First-principles data

| Formula | Symmetry | Method | Predicted Stokes shift ΔS of the Ce³⁺ activator [eV] | Predicted full width at half maximum of each of the two Ce³⁺ emission sub-bands at 300 K [meV] |
|---|---|---|---|---|
| Li<sub>2</sub>Ba<sub>2</sub>Mg<sub>2</sub>Al<sub>2</sub>GeSiN<sub>8</sub> | C2 | an estimate of Ce³⁺'s light (PBEsol ΔSCF and a learned potential's force constants) | 0.17 | 171 |
| SrAl<sub>2</sub>SiO<sub>3</sub>N<sub>2</sub> | P2<sub>1</sub>2<sub>1</sub>2<sub>1</sub> | an estimate of Ce³⁺'s light (PBEsol ΔSCF and a learned potential's force constants) | 0.49 | 285 |
| YSeCl | Pmmn | an estimate of Ce³⁺'s light (PBEsol ΔSCF and a learned potential's force constants) | 0.36 | 231 |
| lutetium metaphosphate | #9 | an estimate of Ce³⁺'s light (r2SCAN+U ΔSCF and a learned potential's force constants) | 0.17 | 171 |